SrBa3Si8O8N8 in P1 by DFT (r2SCAN) -> elastic constant (C45) -0.2 GPa, elastic constant (C46) -0.4 GPa, elastic constant (C56) 1.0 GPa
Ti2ZnBr4 in C2/m by r2SCAN+rVV10 -> density 4.205 g/cm³, mean distance to the nearest neighbour 2.711 Å, lattice constant a 18.21 Å, lattice constant b 3.388 Å, lattice constant c 6.158 Å, β of the conventional cell 92.13 °
NiPd2 in Immm by MEAM (force field) -> shear modulus (Hill average) 56.09 GPa, Young's modulus (Hill average) 153.2 GPa, Poisson's ratio (Hill average) 0.365, longitudinal speed of sound in a polycrystal 4.911 km/s, transverse speed of sound in a polycrystal 2.261 km/s, elastic Debye temperature 317.0 K
NbRbCl6 in C2/c by r2SCAN+rVV10 shifted to the HSE06 gap -> onset of direct absorption at 1 per μm 3.39 eV, computed onset above band gap 0.08 eV, onset of direct absorption at 10 per μm 3.49 eV, direct absorption at 589 nm 0.00 per μm, efficiency of an ideal solar cell 0.5 μm thick by direct absorption 1.8 %
xanthiosite (Ni3(AsO4)2) in P21/c by r2SCAN+U -> volume 10.8 Å³/atom; vs lab value: volume 10.79 Å³/atom (diffraction)
monoclinic Ga2O3, structure from r2SCAN relaxation by G₀W₀@PBE -> computed least direct gap 4.55 eV; vs lab value: smallest direct gap 4.9 eV (β, ARPES)
Ca2MnPaO6 in P21/c by r2SCAN+U -> net magnetic moment 0.00 μB/atom
Nb2Ca2O7 in P21, electrons by HSE06 + SOC -> Seebeck coefficient at 900 K (doping 1e+18 per cm³) -722 μV/K, Seebeck coefficient at 900 K (doping 1e+19 per cm³) -524 μV/K, Seebeck coefficient at 900 K (doping 1e+20 per cm³) -328 μV/K, Seebeck coefficient at 900 K (doping 1e+21 per cm³) -144 μV/K
Ga3Sc2Y3O12 garnet, (110) slab by DFT (r2SCAN) -> surface energy 1.91 J/m2
Pd7Tb3P4 in C2/m by DFT (r2SCAN) -> mean interband ε2 from 800 to 2500 nm 26
melt-quenched amorphous (MgO)0.64(SiO2)0.36 by a learned potential -> density 2.762 g/cm³, number density 82.757 atoms/nm³, mean coordination of the cations 4.549
RaAgAmTe3 in Cmcm by r2SCAN+rVV10 -> states at the Fermi level per eV per atom of its element (Ag 4d) 0.063, states at the Fermi level per eV per atom of its element (Ra 6d) 0.082, states at the Fermi level per eV per atom of its element (Am 6d) 0.089, states at the Fermi level per eV per atom of its element (Am 5f) 1.71, states at the Fermi level per eV per atom of its element (Te 5s) 0.005, states at the Fermi level per eV per atom of its element (Te 5p) 0.34
Cd3SrC4N8 in R-3m by PET-OMAD-S (machine-learned potential) -> bulk modulus 83 GPa
EuOH in R-3m, -4.5% biaxial strain in the (0001) plane by DFT-PBEsol -> strain normal to the (0001) plane 3.373 %
CsK2Mn3P4O14Cl in P2/c by r2SCAN+U -> bulk modulus 44 GPa
SrCuTe2O6 in C2/c, 600 K by DFT (r2SCAN) -> frequency below which heat is carried in 100 nm grains (50%) 51 cm-1, frequency below which heat is carried in 100 nm grains (90%) 225 cm-1